At the r2SCAN with HSE06 band edges level, a film of crystalline TiN on Al2O3, with 7 O/nm² at the interface (remark: a learned potential made the glass; doubtful) shows a hole barrier of 2.732 eV. According to r2SCAN+rVV10, monoclinic Sb4 Sc1 Ti3 (No. 12) (remark: the magnetic order is undecided) has a net magnetic moment of 0.00 μB/atom. According to HSE06, monoclinic Fe1 Mn1 O8 P2 (No. 11) has an electronic permittivity of 3.59, a refractive index of 1.90, a birefringence of 0.124, a reflectance below the gap of 0.096 and an electronic polarisability of 15.1 Å³ per formula unit. According to r2SCAN, La2Pt4SbAs3 (P-4m2) has a colour CIELAB (L*) of 74, a colour CIELAB (a*) of 1, a colour CIELAB (b*) of 2 and a colour CIELAB (C*) of 2. At the r2SCAN level, rhombohedral Au17 Ba2 (No. 166) shows a mean Bader charge (Ba) of 1.42 e and a mean Bader charge (Au) of -0.17 e. According to PET-OMat-S (machine-learned potential), trigonal Nb1 Ta1 V1 (No. 156) has a volume of 16.8 Å³/atom. According to r2SCAN+rVV10, tetragonal Cl4 H8 Si5 (No. 82) has a mean phonon frequency (Si) of 327 cm-1, a mean phonon frequency (H) of 1192 cm-1 and a mean phonon frequency (Cl) of 164 cm-1. Experiment gives Cs2AgBiCl6 (Fm-3m) a band gap of 2.77 eV (double perovskite). At the DD-RSH-CAM with spin-orbit coupling level, cubic Cs2AgBiCl6 (cell and ions relaxed in r2SCAN+rVV10) shows a calculated band gap of 3.55 eV. According to r2SCAN+D3(BJ)-ATM+SOC, RbBr2 (I4/mmm) has a calculated band gap of 2.07 eV. Experimentally, unstrained Cr3Si (Pm-3n) has a volume of 11.81 Å³/atom (diffraction). According to revTPSS, Cr3Si (Pm-3n) (-2.4% biaxial strain in the (001) plane) has a volume of 10.7 Å³/atom. According to HSE06, the tungsten–barium complex (W_Hf–Ba_Hf) in m-HfO2 (remark: some electrons of Ba_Hf–W_Hf(-3) may be the host's own; shallow levels aren't counted) has a lowest stable charge of -3 e. At the r2SCAN + SOC level, monoclinic C13H13OP (No. 7) shows a valence spin splitting of 1 meV and a conduction spin splitting of 0.00 meV.